DFT results

At the r2SCAN level, Ga2Ti5N3 (space group R-3m) shows a width of the photon-energy range with hyperbolic dispersion of 0.00 eV and an avg. Im ε_inter for λ from 800 to 2500 nm of 40.

According to HSE06, InAl2P3 (space group P3m1) (1 GPa) has a calculated lowest direct bandgap of 2.841 eV.

According to r2SCAN, CoPdPt14 (space group Amm2) has a DOS at EF of 1.52 per eV per atom.

According to r2SCAN, Ca2YSc (space group P4mm) has a Re εr at 633 nm wavelength of -9.8 and an absorptive part ε2 of the complex permittivity for 633 nm light of 11.

According to r2SCAN+rVV10, ZnSb2 (space group P4_12_12) has a bulk modulus K of 47 GPa.

At the r2SCAN level, Mg2Al3TiS8 (space group R-3m) shows a root-mean-square displacement of sulfur along the c axis at 298 K of 0.089 Å and a u_rms,⊥c(S, 298 K) of 0.090 Å.

At the r2SCAN shifted to the HSE06 gap level, Ti9SnO20 (space group C2/m) shows a photon energy hν at the 1 per micron onset of direct absorption of 4.00 eV, a calculated excess of the optical onset over the energy gap of 0.56 eV, a photon energy hν at the 10 per micron onset of direct absorption of 4.29 eV, an absorption coefficient at 589 nm from direct transitions of 0.00 per μm and an ideal solar cell efficiency for a 0.5 μm thick absorber with direct absorption only of 0.2 %.

According to r2SCAN+rVV10, a Vac_Bi^× center in Ca4Bi2Te (space group I-42d) (Bi-rich limit) has an energy of formation with atoms fixed at their unrelaxed positions of 4.13 eV and a change in total magnetic moment of 1 μ_B.

According to r2SCAN, Na4ZnSb2 (space group R-3m) has an effective mass of electrons of 0.19 m0.

At the r2SCAN level, Ba4Cu2O7 (space group P2_1/c) (300 K) shows a lattice thermal conductivity (kL) of 3.9 W m-1 K-1, a lattice thermal conductivity without isotope scattering of 3.9 W m-1 K-1, a lattice thermal conductivity at a crystallite size of 100 nm of 2.4 W m-1 K-1, a lattice contribution to the thermal diffusivity of 1.7 mm²/s, a ρc_v of 2.21 MJ/(m³ K) and a mode-heat-capacity-weighted average anharmonic linewidth as a percentage of frequency of 2.8.

At the r2SCAN with spin–orbit coupling level, electron transport in AlRhF6 (space group R-3) (remark: The electrons are so heavy that they may hop rather than move in bands, which the calculation assumes) shows a Seebeck coefficient at 300 K and a carrier concentration of 1e+18 cm⁻³ of -793 μV K⁻¹, a Seebeck coefficient at 300 K and a carrier concentration of 1e+19 cm⁻³ of -594 μV K⁻¹, a Seebeck coefficient at 300 K and a carrier concentration of 1e+20 cm⁻³ of -396 μV K⁻¹ and a Seebeck coefficient at 300 K and a carrier concentration of 1e+21 cm⁻³ of -202 μV K⁻¹.

According to r2SCAN, the (110) surface of GdFe4Al8 (space group I4/mmm) (ending in 2 Al over 2 Al and GdFe2) has an electron work function of 4.51 eV.

According to r2SCAN, LaCoGe3 (space group I4mm) has a bulk modulus K of 103 GPa.

According to r2SCAN, TiW5 (space group Cmmm) has a plasma frequency of 6.14 eV, an RMS Fermi velocity of 6.75 ×10⁵ m/s, a bulk resistivity × electron mean free path of 9.66 ×10⁻¹⁶ Ω m², a smallest principal plasma frequency of 5.87 eV, a largest principal plasma frequency of 6.50 eV and a product of resistivity and electron mean free path along the most favourable axis of 8.75 ×10⁻¹⁶ Ω m².

At the r2SCAN level, Sc2Ni3IrSn4 (space group P-4m2) shows a DOS at EF of 0.50 per eV per atom.

When GeTe (R3m) is measured, the bulk modulus is 36.7 GPa (resonant ultrasound spectroscopy at room temperature). At the r2SCAN+rVV10 level, GeTe (space group P63mc) shows a bulk modulus K of 32 GPa.